Measurements on H2MoO4 (phase not stated) find a formation enthalpy of -250 kcal/mol, or -1.549 eV/atom (298 K). Within r²SCAN+rVV10, MoO3·H2O (space group Cmcm) is found to have an E_form of -1.6 eV per atom.
Li2Ag3MnF8 (space group P1) was studied in PBE+U, where its E_form equals -2.2 eV per atom.
Within HSE06, KNi2F6 (space group I-4m2) is found to have a maximum atomic magnetic moment μ_max of 2.25 μ_B and a magnetisation μ0M of 0.00 T.
As measured, unstrained ZnSe (F-43m) has a band gap of 2.58 eV (298 K). Within GW (G0W0 from PBE), sphalerite zinc selenide (-2% uniaxial strain parallel to [001]) is found to have a computed electronic band gap of 2.3 eV.
Mn3GaN3 (space group Cm) was studied in r2SCAN, where its crystal density equals 5.69 g/cm^3, its energy relative to competing phases equals 171 meV per atom, its energy of cohesion equals 4.27 eV per atom and its D(EF) equals 0.20 per eV per atom.
TlBa2PbO6 (space group R-3) was studied in PBEsol, where its crystal density equals 8.28 g/cm^3 and its D(EF) equals 0.53 per eV per atom.
Within r²SCAN+rVV10, CsKTeS2 (space group Cmc2_1) is found to have a lowest Γ-point optical vibrational wavenumber of 42 cm⁻¹, a maximum phonon frequency ω_max at Γ (with NAC) of 347 cm⁻¹ and an average frequency of the IR-active modes of 70 cm⁻¹.
Within r2SCAN, BiScO3 (bismuth scandate) (space group R3c) is found to have a crystal density of 7.27 g/cm^3, an energy relative to competing phases of 27 meV per atom and an energy of cohesion of 5.51 eV per atom.
SrCrO3 (strontium chromite) (space group P1) was studied in r²SCAN+U, where its computed electronic band gap equals 0.6 eV.
Within PBEsol, LaCd2Ge2 (space group P-3m1) is found to have a basal-plane ρλ of 15.96 10⁻¹⁶ Ω m², a (ρλ)_c of 14.44 10⁻¹⁶ Ω m², a Poisson's ratio from the Hill-averaged bulk and shear moduli of 0.350, an aggregate compressional wave velocity VP of 3.677 km s⁻¹, a transverse acoustic velocity vT in polycrystalline form of 1.764 km s⁻¹ and a Debye characteristic temperature from elastic data of 204.4 K.
BPS4 (boron thiophosphate) (space group I-4) was studied in PBE, where its directionally averaged hole effective mass (harmonic mean) equals 0.594 m₀.
Experimentally, CdSe (P63mc) has a volume of 28.05 Å³/atom (diffraction). Within LDA, wurtzite cadmium selenide (space group P6_3mc) is found to have a volume per atom of 28 Å³/atom.
Within PBE, LaCoSn (space group Pnma) (non-spin-polarized) is found to have a K0 of 75 GPa.
Within HSE06+D3, RbPS2 (space group Imma) is found to have a computed lowest direct bandgap of 0.47 eV, a crystal density of 2.79 g/cm^3 and an energy relative to competing phases of 89 meV per atom.
Cd2Br5(CN) (space group Cm) was studied in r²SCAN+rVV10, where its net spin moment equals 0.0 Bohr magnetons per atom.
Bi2AcO4I (space group P4/mmm) was studied in HSE06, where its computed electronic band gap equals 1.9 eV.